diamond cubic Sn (-0.5% biaxial strain parallel to (001)) was studied in GGA-PBEsol, where its calculated energy band gap equals 0.00 eV. In experiments on unstrained Sn (α, Fd-3m), the band gap is 0.0 eV (300 K).
Within r2SCAN+rVV10, Ta$_2$NbCl$_7$ in C2/m is found to have a calculated energy band gap of 1.08 eV.
AgNiBr3 in R-3 was studied in HSE, where its calculated energy band gap equals 3.10 eV.
HgZn$_2$S$_3$ in P3m1 was studied in LDA (VWN), where its calculated energy band gap equals 0.54 eV.
hexagonal close-packed Ti (at a pressure of 4.5 GPa) was studied in GGA-PBEsol, where its calculated energy band gap equals 0.00 eV. Measurements on Ti (P63/mmc) at ambient pressure find a band gap of 0 eV (a metal, no gap).
Within HSE, Cs$_2$SiF$_6$ in Fm$\bar{3}$m is found to have a calculated energy band gap of 9.55 eV.
In$_2$GaPAs$_2$ in I$\bar{4}$m2 was studied in revPBE+D3(BJ), where its calculated energy band gap equals 0.00 eV.
LiNbCl$_6$ in R$\bar{3}$ was studied in HSE, where its calculated energy band gap equals 3.13 eV.
Within GGA-PBE, MgTi10H8 in I4/mmm is found to have a calculated energy band gap of 0.00 eV.
Within r²SCAN, NaAcCu$_2$Sb$_2$ in P$\bar{3}$m1 is found to have a calculated energy band gap of 0.00 eV.
WMoS$_3$Te in P3m1 ((0001) biaxial strain, ε$_∥$ = +3%, ε$_⊥$ = 0) was studied in HSE (remark: doubtful: the step to a band edge, which was taken from another method's bands, may not hold here), where its calculated energy band gap equals 0.00 eV.
Within DD-RSH-CAM with spin-orbit coupling, KMgInSb$_2$ in I$\bar{4}$m2 is found to have a calculated energy band gap of 0.60 eV.
Within SCAN, Pt$_2$Ge in P6$_3$/mmc (at a pressure of 15 GPa) is found to have a calculated energy band gap of 0.00 eV.
Within RPBE, KTaO3 in Pm-3m (+2.4% biaxial strain in the (001) plane) is found to have a calculated energy band gap of 2.00 eV. In experiments on KTaO3 (Pm-3m), the band gap is 3.6 eV (n-type).
LiFePO$_5$ in C2/m was studied in r2SCAN+U, where its calculated energy band gap equals 2.26 eV.
Within HSE, MgRhSeCl$_3$ in P2$_1$/m is found to have a calculated energy band gap of 2.34 eV.
NaCuO2 in C2/m was studied in r2SCANh, where its calculated energy band gap equals 1.96 eV.
Ba$_2$PBr in P6$_3$/mmc was studied in DD-RSH-CAM with spin-orbit coupling, where its calculated energy band gap equals 2.54 eV.
Within DD-RSH-CAM with spin-orbit coupling, Li2ZnGeS4 in I-4 is found to have a calculated energy band gap of 4.82 eV. As measured, Li2ZnGeS4 (α, orthorhombic) has a band gap of 4.07 eV.
Within r2SCAN+rVV10, PbCr2Se4 in P2/m is found to have a calculated energy band gap of 0.00 eV.
Within DFT-LDA, GaAlN$_2$ in P4/mmm (-3% uniaxial deformation along [001], cell otherwise fixed) is found to have a calculated energy band gap of 1.34 eV.
Li2AuTe in Fm-3m was studied in GGA-PBEsol, where its calculated energy band gap equals 0.00 eV.
Within HSE, NaSbF$_6$ in R$\bar{3}$ is found to have a calculated energy band gap of 7.79 eV.
AuPdIn in F$\bar{4}$3m was studied in GGA-PBE, where its calculated energy band gap equals 0.00 eV.
A (110)-oriented surface of HfGeTe$_4$ in Cmc2$_1$ (slab thickness = 7.7 Å) was studied in r²SCAN, where its calculated energy band gap equals 0.58 eV. Measurements on bulk HfGeTe4 (Cmc21) find an optical gap of 0.6 eV (assuming an indirect gap, at room temperature, from a Tauc plot of absorption).
Within HSE, WTeSe in P6$_3$mc is found to have a calculated energy band gap of 1.27 eV.
Within HSE06 with spin-orbit coupling, TlLuMg3S5 in P2/m is found to have a calculated energy band gap of 1.92 eV.
SrHf(BO$_3$)$_2$ in P2$_1$/m was studied in DD-r2SCANH with spin-orbit coupling, where its calculated energy band gap equals 7.43 eV.
Within HSE, RbSO4F in P-1 is found to have a calculated energy band gap of 5.20 eV.
Within HSE, KH$_4$ClF$_4$ in P2 is found to have a calculated energy band gap of 7.39 eV.
Within GW (G0W0@r2SCAN), MgSO4 in I-4 (start: r²SCAN) is found to have a calculated energy band gap of 9.84 eV.
CsSb$_2$F$_7$ in C2 was studied in DD-r2SCANH with spin-orbit coupling, where its calculated energy band gap equals 8.17 eV.